With r2SCAN, we obtain for W$_{2}$Al (space group #140) a cell volume per atom of 15.3 Å^3/atom.
With r2SCAN, we obtain for LaAu5S4 (space group P-1) a cell volume per atom of 23.5 Å^3/atom.
With r2SCAN, we obtain for MgZnTe$_{2}$ (space group #122) a cell volume per atom of 31.1 Å^3/atom.
With r2SCAN+rVV10, we obtain for Sc3PbO (space group Pm-3m) a cell volume per atom of 17.6 Å^3/atom.
Calculations on Li12BiSb3 (space group Imm2) with SevenNet-l3i5 (machine-learned potential) yield a cell volume per atom of 20.3 Å^3/atom.
With r2SCAN, we obtain for Ti$_{6}$NiAl$_{2}$ (space group #189) a cell volume per atom of 16.1 Å^3/atom.
With r2SCAN, we obtain for alpha-Ba$_{2}$P$_{2}$O$_{7}$ a cell volume per atom of 16.5 Å^3/atom. In experiments on Ba2P2O7 (Pnma), the volume is 16.33 Å³/atom (298 K, diffraction).
With r2SCAN+rVV10, we obtain for LiAu$_{2}$Ga$_{2}$ (space group #59) a cell volume per atom of 17.1 Å^3/atom.
Calculations on Ba$_{2}$V$_{3}$O$_{9}$ (space group #4) (-1% (001) biaxial strain) with r2SCAN yield a cell volume per atom of 14.7 Å^3/atom. As measured, unstrained Ba2V3O9 (P21) has a volume of 14.70 Å³/atom (diffraction).
Calculations on Mg$_{2}$ZrS$_{4}$ (space group #91) with r2SCAN yield a cell volume per atom of 21.7 Å^3/atom.
Calculations on La$_{3}$Ni$_{2}$Cu$_{4}$ (space group #12) with r2SCAN yield a cell volume per atom of 20.1 Å^3/atom.
Calculations on V$_{4}$InGaC$_{2}$ (space group #187) with HSE06 yield a cell volume per atom of 12.3 Å^3/atom.
Calculations on SrCaPd$_{2}$Ga$_{2}$ (space group #164) with MACE-MPA-0 (machine-learned potential) yield a cell volume per atom of 23.2 Å^3/atom.
Calculations on Zr$_{2}$TiNi$_{4}$Sb$_{4}$ (space group #6) with r2SCAN yield a cell volume per atom of 18.3 Å^3/atom.
With r2SCAN, we obtain for NaGaH$_{4}$ (space group #88) a cell volume per atom of 11.7 Å^3/atom. As measured, NaGaH4 (Cmcm) has a volume of 13.32 Å³/atom (diffraction).
With optB88-vdW, we obtain for cubic CaRuO3 (space group Pm-3m) (remark: doubtful) a cell volume per atom of 11.9 Å^3/atom. Experimentally, CaRuO3 (Pnma) has a volume of 11.29 Å³/atom (diffraction).